CuPdS2 in Pmna / r²SCAN / interband ε2 (3 eV) 9.6 / interband ε2 (5 eV) 6.5
GaTaCl6 in R-3 / HSE06 / calculated band gap 2.47 eV
LiErS2 in R-3m / r²SCAN / mean electron mass 0.47 m_e
Ca2SnF8 in C2/m, no. 12 / r²SCAN+D3(BJ)-ATM / static permittivity 7.0
Sr2LaPaO6 in P21/c / r²SCAN / calculated band gap 3.85 eV
ZrNb2Fe5 in P63mc, no. 186 / r²SCAN / bulk modulus 153 GPa
Hf3Si in Pm-3n, no. 223 / r²SCAN / electrons per atom (filled shells, Hf 5d) 3.1 / band centre from the Fermi level (filled shells, Hf 5d) -1.85 eV / electrons per atom (filled shells, Si 3p) 3.0 / band centre from the Fermi level (filled shells, Si 3p) -3.29 eV
Cs2CoF6 in Fm-3m, no. 225 / r²SCAN+U / rms displacement along one axis at 298 K (Cs) 0.154 Å / rms displacement along one axis at 298 K (Co) 0.135 Å / rms displacement along one axis at 298 K (F) 0.165 Å
Rb2AgPu3O12 in R-3m, no. 166 / r²SCAN / magnetisation 0.037 T
HfPd3 in Pm-3m / r²SCAN / elastic constant (C11) 292 GPa / elastic constant (C12) 149 GPa / elastic constant (C44) 107 GPa
C19H20INO3 in P1, no. 1 / r²SCAN+rVV10 / field gradient Vzz (N) -5.02 ×10²¹ V/m² / field gradient's asymmetry (N) 0.05 / quadrupole coupling size (N) 2.48 MHz / highest NQR line (N) 1.89 MHz / field gradient Vzz (I) 8.61 ×10²¹ V/m² / field gradient's asymmetry (I) 0.41
In2BiPO8 in Immm, no. 71 / r²SCAN+rVV10 / volume 11.5 Å³/atom
SrPd4Ag in F-43m / r²SCAN / interband ε2 (3 eV) 9.5 / interband ε2 (5 eV) 4.2
MoNi2Zn(110) surface in P4/mmm, no. 123, 7.4 Å thick layer / LDA (remark: doubtful: it includes the strain energy of another functional's geometry) / surface energy 2.61 J/m2
YbAcON in Pca21, no. 29 / HSE06 / calculated least direct gap 0.85 eV / calculated band gap with spin-orbit coupling 0.53 eV / calculated least direct gap with spin-orbit coupling 0.53 eV
Sc5Cu4Al(110) surface in P4/mmm, no. 123, 9.1 Å thick layer / PBEsol / calculated band gap 0.00 eV
Cd2Zn3Se3Te2 in R3m, no. 160, at 1.5 gigapascals / r²SCAN / calculated smallest direct gap 0.409 eV
ZnInCrS4 in Imma, no. 74 / r²SCAN / mean Bader basin volume (Zn) 14.0 Å³ / mean Bader basin volume (In) 14.3 Å³ / mean Bader basin volume (Cr) 9.9 Å³ / mean Bader basin volume (S) 24.9 Å³
Sn2S3 in P21/m, no. 11 / r²SCAN+rVV10 / bulk modulus 33 GPa
Ca2MgWO6 in P21/c, no. 14, oxygen vacancy (V_O), crystallographic site 4e, x/a = 0.26, y/b = 0.72, z/c = 0.45 / r²SCAN with HSE06 band edges (remark: further charges may be stable) / transition level above valence band (+2/+1) 3.65 eV / transition level below conduction band (+2/+1) 1.20 eV / transition level above valence band (+1/0) 4.24 eV / transition level below conduction band (+1/0) 0.61 eV
Cu3FeS4 in P-43m, no. 215 / HSE06 / calculated gap of one spin 2.10 eV
ZnGa2O4 spinel / r²SCAN shifted to the HSE06 gap / refractive index at long wavelengths 1.88 / electronic permittivity 3.53 / refractive index at 589 nm 1.91 / Abbe number 44 / onset of direct absorption at 1 per μm 4.61 eV / calculated onset above band gap 0.21 eV; vs lab value: refractive index 1.948 (spinel, single crystal, at 600 nm, ellipsometry), electronic permittivity 3.78 (single crystal, infrared ellipsometry)
CuPt-ordered InAlP2 in R3m, no. 160, at 3 gigapascals / r²SCAN / lowest optical phonon at the zone centre (negative if imaginary) 78.05 cm⁻¹ / mean lattice thermal conductivity at 300 K 43.38 W/(m K) / lattice thermal conductivity across the c axis at 300 K 48.90 W/(m K) / lattice thermal conductivity along the c axis at 300 K 32.35 W/(m K) / mean lattice thermal conductivity at 300 K with a single isotope of each element 43.57 W/(m K)
SrMg2CrH8 in P-3m1, no. 164 / r²SCAN / mean Bader basin volume (Sr) 19.1 Å³ / mean Bader basin volume (Mg) 5.8 Å³ / mean Bader basin volume (Cr) 11.1 Å³ / mean Bader basin volume (H) 10.1 Å³
TiSi3C4 in Amm2, no. 38, uniaxial strain ε = +2.25% along [010] / r²SCAN / volume 11.1 Å³/atom
Tl2CuI2F2 in P-1 / r²SCAN+rVV10 shifted to the HSE06 gap / refractive index at 589 nm (at 42° from b) 2.33 / refractive index at 589 nm (at 50° from a) 2.55 / refractive index at 589 nm (at 38° from c) 3.77
CuIn2AsTe2 in Imm2, no. 44 / r²SCAN+rVV10 / density 5.87 g/cm³ / energy above competing phases 58 meV/atom / cohesive energy 3.20 eV/atom
Ti7Nb3Ga3Sb3 in P-62m / r²SCAN / energy of formation -0.48 eV/atom
NaAuNpSe3 in Cmcm, no. 63 / r²SCAN+rVV10 / energy of formation -1.16 eV/atom
Hf2Pt9Al in P4/mmm, no. 123 / r²SCAN / volume 15.6 Å³/atom
CsRbMnCl4 in P21/m / r²SCAN+U+rVV10 / Curie Weiss temperature -2.3 K
ScRu2Al in P4/mmm / r²SCAN / states at the Fermi level per eV per atom of its element (Sc 3d) 0.23 / states at the Fermi level per eV per atom of its element (Ru 4d) 1.35 / states at the Fermi level per eV per atom of its element (Al 3p) 0.25